Simulation summary

PBE0@PBE run on rock-salt SrS (Fm-3m), +3.6% biaxial strain in the (001) plane finished: theoretical smallest valence-to-conduction band gap at the same k-point = 4.781 eV [observed: unstrained SrS (NaCl structure, Fm-3m): smallest direct gap 4.83 eV (2 K, at X)]
HSE06@PBE run on wurtzite boron nitride, under 2.5 GPa pressure finished: theoretical smallest valence-to-conduction band gap at the same k-point = 10.03 eV [observed: BN (hexagonal (layered), P63/mmc): smallest direct gap 6.42 eV (film, 300 K, photocurrent excitation spectroscopy)]